{"compound": "triclinic cesium vanadium molybdenum oxide CsV2MoO8", "space_group": "No. 2", "method": "r²SCAN+U", "Neel temperature [K]": 22, "mean field temperature [K]": 54, "Curie Weiss temperature [K]": -11, "magnon bandwidth [meV]": 39, "fastest magnon speed [km/s]": 16}
{"compound": "NiSiO3", "space_group": "C2/c", "method": "r²SCAN+U", "Neel temperature [K]": 16, "mean field temperature [K]": 38, "Curie Weiss temperature [K]": 28}
{"compound": "triclinic Cu3(P2O7)2", "space_group": "No. 2", "method": "DFT (r2SCAN)", "Neel temperature [K]": 69, "mean field temperature [K]": 135, "Curie Weiss temperature [K]": -36, "magnon bandwidth [meV]": 88, "fastest magnon speed [km/s]": 12, "slowest magnon speed [km/s]": 5.5}
{"compound": "monoclinic sodium thallium vanadium chloride NaTl2VCl6", "space_group": "No. 12", "method": "r²SCAN+U+rVV10", "Neel temperature [K]": 2.2, "mean field temperature [K]": 4.0, "Curie Weiss temperature [K]": -5.8, "magnon bandwidth [meV]": 1.3, "fastest magnon speed [km/s]": 0.95}
{"compound": "tetragonal calcium lanthanum copper oxide CaLaCu2O5", "space_group": "No. 123", "method": "DFT (r2SCAN)", "remark": "The state that began with all its spins parallel has lost its moments, and lies 54 meV per spin above this order in r2SCAN, which is far less than parallel spins do in the model. So its spins don't follow the model, and none of these values can be relied on", "Neel temperature [K]": 436, "mean field temperature [K]": 641, "Curie Weiss temperature [K]": -164, "magnon bandwidth [meV]": 560, "fastest magnon speed [km/s]": 130}
{"compound": "tetragonal rubidium iron chloride Rb2FeCl4", "space_group": "No. 139", "method": "r²SCAN+U+rVV10", "Neel temperature [K]": 65, "mean field temperature [K]": 163, "Curie Weiss temperature [K]": -174, "magnon bandwidth [meV]": 21, "fastest magnon speed [km/s]": 11}
{"compound": "monoclinic lanthanum titanium vanadium sulfide La2TiVS6", "space_group": "No. 14", "method": "DFT (r2SCAN)", "Neel temperature [K]": 48, "mean field temperature [K]": 64, "Curie Weiss temperature [K]": -78, "magnon bandwidth [meV]": 12, "fastest magnon speed [km/s]": 8.9, "slowest magnon speed [km/s]": 5.1}
{"compound": "EuRh2As2", "space_group": "I4/mmm", "method": "r²SCAN+U", "Neel temperature [K]": 103, "lab value": "Néel temperature = 47 K (for Eu, of the Eu moments, by magnetic susceptibility, on a single crystal)"}
{"compound": "monoclinic manganese gallium chloride MnGa2Cl8", "space_group": "No. 12", "method": "r²SCAN+U+rVV10", "Neel temperature [K]": 1.4, "mean field temperature [K]": 2.1, "Curie Weiss temperature [K]": -2.1, "magnon bandwidth [meV]": 0.22, "fastest magnon speed [km/s]": 0.15, "slowest magnon speed [km/s]": 0.08}
{"compound": "rhombohedral NiCo2AsO6", "space_group": "No. 146", "method": "r²SCAN+U", "Neel temperature [K]": 25, "mean field temperature [K]": 34, "Curie Weiss temperature [K]": -1.4}